Reported measurements

[experimental] AsI3 (trigonal, D0_5 type, R-3, hexagonal axes, Z = 6): unit cell volume = 956 Å³
[experimental] UPb3 (AuCu3 type, Pm-3m, 4 atoms per cell): unit cell volume = 110 Å³
[experimental] La3Si2ClO8 (C2/c, 56 atoms per cell, diffraction): unit cell volume = 829 Å³
[experimental] CaF2 (fluorite, Fm-3m, 12 atoms per cell): unit cell volume = 163 Å³
[experimental] SnHg6As4Br6 (P213, Z = 4, diffraction): unit cell volume = 1900 Å³
[experimental] VAl3 (D0_22, I4/mmm, 8 atoms per cell): unit cell volume = 119 Å³
[experimental] GdAs (Fm-3m, 8 atoms per cell, 298 K): unit cell volume = 201 Å³
[experimental] YbCuBi (P63mc, 6 atoms per cell, single crystal, 193 K, single-crystal X-ray diffraction): unit cell volume = 142 Å³
[experimental] MnPH2O5 (C2/c, 36 atoms per cell, diffraction): unit cell volume = 351 Å³
[experimental] HfB4Ir3 (P63/m, 16 atoms per cell, diffraction): unit cell volume = 172 Å³
[experimental] Ba3(AsO4)2 (trigonal, R-3m, hexagonal axes, Z = 3): unit cell volume = 612 Å³
[experimental] Cs3Tl2Cl9 (R-3c, hexagonal axes, 84 atoms per cell, diffraction): unit cell volume = 2600 Å³